DFT results

Q: What does r²SCAN give for orthorhombic Na₂YbWO₄(PO₄) in Ibca, no. 73?
A: The E_f is -2.66 eV per atom.

Q: What does LDA give for PdGa in Pm-3m?
A: The E_f is -0.60 eV per atom.
Experimentally, PdGa (P213) has a formation enthalpy of -143 kJ/mol (by high-temperature direct synthesis calorimetry).